Computed values

| formula | space group | measured | functional | remark | result |
|---|---|---|---|---|---|
| rock-salt PrN | Fm-3m | - | DFT-r2SCAN | - | mean Pr Bader volume 18.5 Å^3; mean N Bader volume 17.0 Å^3 |
| a-AlSiO$_x$ (Al:Si = 58:42) | - | - | r2SCAN+rVV10 | a learned potential made the glass | Born effective charge averaged over Al atoms 2.76 e; Born effective charge averaged over O atoms -1.71 e; Born effective charge averaged over Si atoms 3.17 e |
| hexagonal WSi$_2$ | - | WSi2 (I4/mmm): volume 13.48 Å³/atom (diffraction) | HISS | - | atomic volume 13 Å³ per atom |
| Cs$_2$Ca(CO$_3$)$_2$ | R-3m | - | DFT-r2SCAN | - | electric field gradient V$_{zz}$ at Cs 8.96 ×10²¹ V/m²; EFG asymmetry parameter η at the Cs site 0.00; Cs quadrupolar coupling constant C$_Q$ (absolute value) 0.743 MHz; Cs NQR frequency ν$_{NQR}$ (highest line) 0.159 MHz; electric field gradient V$_{zz}$ at Ca 2.23 ×10²¹ V/m²; EFG asymmetry parameter η at the Ca site 0.00 |
| BaYS$_2$ | R-3m | - | r2SCAN+rVV10 | - | B$_0$ 71 GPa |
| CsSrAlSe$_3$ | Cmcm | - | r2SCAN+rVV10 | - | Al–Se nearest-neighbor distance 2.34 Å; Sr–Se nearest-neighbor distance 3.07 Å; Cs–Se nearest-neighbor distance 3.66 Å |
| FePd$_2$Au | P4/mmm | - | DFT-r2SCAN | - | Fe-site μ$_{spin}$ magnitude (incl. SOC) 3.43 μB; Pd-site μ$_{spin}$ magnitude (incl. SOC) 0.28 μB; total spin moment (SOC included) 3.88 μB per formula unit |
| MgRhGe | P4/nmm | - | DFT-r2SCAN | - | (ρλ)_max (worst transport axis) 14.2 ×10⁻¹⁶ Ω m² |